First-principles data

With r2SCAN, we obtain for HfMnAl (Amm2) a density of 8.69 g/cm³, an E_hull (compound itself excluded from the hull) of 2 meV atom⁻¹, an E_coh per atom of 4.78 eV/atom and a Fermi-level density of states of 0.61 per eV per atom.
With LAK, we obtain for Cd substituting for Li in LiZnSb (Pmmn) (under +0.5% of biaxial strain in the (100) plane, 1 in 8) a near-Fermi-level density of states (DOS, window half-width ≈ 0.4 eV) of 0.107 states/eV per atom.
With PBEsol on HSE06 bands + SOC, we obtain for wurtzite zinc monoxide (P63mc) a mean mobility of electrons over crystal directions at 300 K of 313.4 cm²/(V s), an in-plane (basal) electron mobility at 300 K of 337.4 cm²/(V s) and a c-axis component of the electron mobility tensor at 300 K of 265.4 cm²/(V s). As measured, it has an electron mobility of 190 cm²/(V s) (9e+16 carriers per cm³, 298 K, Hall mobility, n-type, before plasma treatment, van der Pauw), an electron mobility of 150 cm²/(V s) (in the basal plane) and an electron mobility of 167 cm²/(V s) (hexagonal, single crystal, 9.3e+16 carriers per cm³, along c, Hall mobility, hydrothermal, n-type).
With r2SCAN linear response, Monte Carlo, we obtain for La2CuPtO6 (P21/m) a T_N (linear response) of 245 K.
Calculations on LiCuO2 (C2/m) with PBEsol yield a calculated minimum direct band gap of 0.71 eV.
With HSE06, we obtain for In4GeSiS4 (P-3m1) a calculated E_gap of 1.33 eV.
Calculations on MnPtF6 (C2/m) with r2SCAN yield a density of 2.97 g/cm³, an E_hull (compound itself excluded from the hull) of 97 meV atom⁻¹ and an E_coh per atom of 3.78 eV/atom. In the lab, MnPtF6 (LiSbF6 type, R-3) shows a density of 5.64 g/cm³ (powder).
With HSE06, we obtain for wurtzite cadmium(II) telluride a calculated E_gap of 1.60 eV. When CdTe (P63mc) is measured, the band gap is 1.47 eV (film, UV-Vis absorption).